| formula | symmetry | case | experiment | method | remark | theoretical band gap [eV] |
|---|---|---|---|---|---|---|
| SrPdZnSn₂ | - | film with its surfaces parallel to the (100) planes, slab thickness of about 9 Å, indexed in the ordered cell, Pd atoms nearest the surface replaced with Pt | - | HSE06 | - | 0.00 |
| SrC₄O₄ | I4/mcm | - | - | DD-RSH-CAM with spin-orbit coupling | - | 5.76 |
| InSe | I4/mmm | - | InSe (layered bulk crystal, polytype not specified, R3m): band gap = 1.35 eV (optical transmission) | HSE06 | - | 0.13 |
| Ho(OH)S | P2₁/m | - | - | r2SCAN | 4f levels left out | 3.06 |
| AlB2-type HfB₂ | - | - | band gap = 0 eV (a metal, no gap) | r2SCAN | - | 0.00 |
| Ba₂Pt₆AlP(112̄0) slab | R3̄m | t_film = 6.5 Å | - | HSE06 | - | 0.00 |
| AlCr₂S₄ | Fd3̄m | - | - | HSE06 | - | 0.00 |
| CsNbB2O6 | Pmn21 | - | - | HSE06 | - | 5.09 |
| RbPbO₂ | P1̄ | - | - | HSE06 | - | 2.73 |
| Sr₃Ga₂As₄ | C2/c | - | - | an optimally tuned hybrid with spin-orbit coupling | - | 1.43 |
| CrRh₄ | I4/m | -3% equibiaxial strain in (001) | - | PBEsol | - | 0.00 |
| NiSbAsO₆ | P3̄1c | - | - | HSE06 | - | 3.99 |